DFT results

Q: What does r2SCAN give for Pt3Cr2 [I4/mmm] (remark: doubtful: it relaxed to a cell whose proportions differ from the given one's by over 8%)?
A: The mean atomic volume is 14.8 Å3/atom.

Q: What does r2SCAN give for Cs2TeBr6 [I4/mmm]?
A: The mean atomic volume is 37.6 Å3/atom.
When Cs2TeBr6 (Fm-3m) is measured, the volume is 35.85 Å³/atom (diffraction).

Task: estimate the r2SCAN result for Ba2AgRhO6 [I4/m].
Answer: mean atomic volume 14.2 Å3/atom

Task: estimate the EAM (force field) result for Al4Co5Fe [P4/mmm] (at 15 GPa).
Answer: mean atomic volume 11.7 Å3/atom